Task: estimate the optB88-vdW result for Nb2TiAu2 [I4/mmm] (on the lattice of Nb2VAu2).
Answer: average DOS within approximately ±0.2 eV of the Fermi level 0.910 states/eV per atom

Task: estimate the r2SCAN+U result for BiFePtO6 [P-31c].
Answer: number of 6s electrons per bismuth atom in filled states 1.3, centroid of the occupied Bi 6s PDOS (E_F = 0) -9.51 eV, number of 6p electrons per bismuth atom in filled states 1.1, centroid of the occupied Bi 6p PDOS (E_F = 0) -5.18 eV, number of 3d electrons per iron atom in filled states 5.6 and centroid of the occupied Fe 3d PDOS (E_F = 0) -6.18 eV

Q: What does r²SCAN give for ordered SrTa0.5Nb0.5O3 [Fm-3m]?
A: The reflectance at 450 nm is 8 %, the reflectance at 550 nm is 9 %, the reflectance at 633 nm is 59 % and the reflectance at 650 nm is 65 %.

Task: estimate the r2SCAN+rVV10 result for Re2OCl8 [C2/m].
Answer: splitting between the top valence band and the next same-spin band 0.08 eV

Task: estimate the r2SCAN with HSE06 band edges result for Mn on Mg's site in La2MgTiO6 [P21/c] (remark: further charges may be stable).
Answer: no. of unpaired electrons for defect charge +5 0.00, no. of unpaired electrons for defect charge +2 3, no. of unpaired electrons for defect charge +1 4 and no. of unpaired electrons for defect charge 0 5

Task: estimate the r²SCAN result for LaPdP [P63/mmc].
Answer: optical absorption per unit volume of a small spherical particle in water between 400 and 700 nm 13 μm²/μm³ and optical absorption per unit volume of a small spherical particle in water between 700 and 1350 nm 1.8 μm²/μm³

Q: What does r²SCAN give for YZrFe4Si4 [P4/mmm]?
A: The Fermi-level density of states is 0.34 per eV per atom.

Q: What does GGA-PBEsol give for δ-TiH2 [Fm-3m] (-1% uniaxial strain along [110])?
A: The mean atomic volume is 7.0 Å³/atom.
When unstrained TiH2 (Fm-3m) is measured, the volume is 7.25 Å³/atom (diffraction).

Task: estimate the r2SCAN and r2SCAN+rVV10 result for ordered CdTe0.2S0.8 [I-4m2] (remark: signs depend on the cell's orientation).
Answer: r51^el 2.13 pm/V and r13^el 2.07 pm/V

Task: estimate the r2SCAN+D4 result for V2C [Pbcn].
Answer: mean atomic volume 10.7 Å³/atom
As measured, it has a volume of 10.99 Å³/atom (diffraction).

Task: estimate the r²SCAN result for YbPdGe [Imm2].
Answer: E_f -0.92 eV atom⁻¹

Q: What does HSE06 give for Cs3Ta2As4O12Cl [P21/c]?
A: The calculated lowest direct bandgap is 4.41 eV and the calculated band gap including spin-orbit coupling is 4.36 eV.

Q: What does GGA-PBEsol give for ordered Cu2HgSn0.5Ge0.5Se4 [Amm2] (+2.25% shear strain between [010] and [100])?
A: The E(ε) − E(0) is 0.443 meV per atom and the shear stress τ is 0.282 GPa.

Task: estimate the r2SCAN+rVV10 result for Rb3Sm2TbTe6 [C2/m].
Answer: CBM effective mass 0.49 m₀

Task: estimate the HSE06 result for KNiIrF6 [Imma].
Answer: calculated energy gap 3.99 eV

Q: What does r²SCAN give for Sr5(BO3)3F [Pnma]?
A: The modulus of elasticity in shear is 34.4 GPa, the modulus of elasticity in tension is 89.1 GPa, the Poisson coefficient is 0.29, the D_calc is 4.21 g cm⁻³, the bulk modulus −V(∂P/∂V) is 70.0 GPa and the universal anisotropy index (5G_V/G_R + K_V/K_R − 6) is 0.35.

Task: estimate the r²SCAN result for a carbon dopant on an oxygen site in non-crystalline Hf12.5Al25O62.5 (mean over sites) (remark: the same calculation in HSE06 failed its lab check; a learned potential made the glass).
Answer: (+2/+1) charge transition level above the VBM 1.86 eV, (+1/0) charge transition level above the VBM 2.23 eV, (0/-1) charge transition level above the VBM 2.63 eV, (-1/-2) charge transition level above the VBM 2.92 eV, (+2/0) charge transition level above the VBM 2.04 eV and (0/-2) charge transition level above the VBM 2.78 eV

Task: estimate the r2SCAN+rVV10 result for KOsOBr4 [C2/m].
Answer: net magnetization 0.00 μ_B/atom

Task: estimate the r²SCAN result for CaPtZnGe2 [I-4m2].
Answer: E_f -0.61 eV atom⁻¹

Task: estimate the GAM result for the (010) surface of La3As2S [Immm] (9.0 Å film).
Answer: γ_surf 0.49 J/m^2

Task: estimate the r2SCAN+U+rVV10 result for MnSnI4 [C2/m].
Answer: energy barrier for interlayer sliding 1.13 meV Å⁻²

Task: estimate the r²SCAN result for TiRhPdCu [Pmmm].
Answer: mean atomic volume 13.7 Å³/atom

Q: What does r²SCAN give for Zr4Ta3Nb4VN4 [I4mm]?
A: The D_calc is 9.510 g cm⁻³, the average nearest-neighbor distance is 2.312 Å, the lattice parameter along the a axis is 4.666 Å, the c lattice constant is 22.23 Å, the average distance between each Ta atom and its closest neighbour is 2.331 Å and the average distance between each V atom and its closest neighbour is 2.788 Å.

Q: What does r²SCAN give for Ti3Co2Si3 [Cmcm]?
A: The modulus of elasticity in shear is 101 GPa, the modulus of elasticity in tension is 253 GPa, the Poisson coefficient is 0.25, the D_calc is 5.33 g cm⁻³, the bulk modulus −V(∂P/∂V) is 172 GPa and the universal anisotropy index (5G_V/G_R + K_V/K_R − 6) is 0.30.

Q: What does HSE06 + spin-orbit coupling give for electrons in Cu2ScInO4 [P-3m1]?
A: The 600 K Seebeck coefficient when doped to 1e+18 carriers per cubic centimeter is -511 μV K⁻¹, the 600 K Seebeck coefficient when doped to 1e+19 carriers per cubic centimeter is -316 μV K⁻¹ and the 600 K Seebeck coefficient when doped to 1e+20 carriers per cubic centimeter is -137 μV K⁻¹.

Q: What does r2SCAN+DMFT at 600 K with a fixed double counting, paramagnetic give for CoZn3 [P63/mmc] (double counting: fixed, kelvin: 600)?
A: The gap in the paramagnetic DMFT spectral function is 0.0 eV.

Q: What does r²SCAN give for AmVO4 [Fddd]?
A: The splitting between the top valence band and the next same-spin band is 0.05 eV.

Q: What does r2SCAN+rVV10 give for AgCd2AlSe4 [I-42m]?
A: The r2SCAN-BTE phonon thermal conductivity at room temperature, maximised over all directions is 1.67 W/mK.

Q: What does PET-OMat-S (machine-learned potential) give for Cd2Pb2P3Sb [C2]?
A: The min. optical phonon freq. at Γ (imag. as negative) is 39.69 cm⁻¹.

Q: What does r2SCAN with HSE06 band edges give for interstitial gallium in delafossite AgGaO2 [R-3m] (in equilibrium with the phases into which the crystal would decompose) (remark: further charges may be stable)?
A: The defect formation energy with E_F halfway between the VBM and CBM is 5.19 eV.

Q: What does r²SCAN give for TaSi [P4/nmm]?
A: The mean atomic volume is 15.6 Å³/atom.

Q: What does r²SCAN give for K3Ac(PO4)2 [P21/m]?
A: The V_zz at the Ac nucleus is -24.8 ×10²¹ V/m² and the actinium electric field gradient (EFG) asymmetry parameter is 0.90.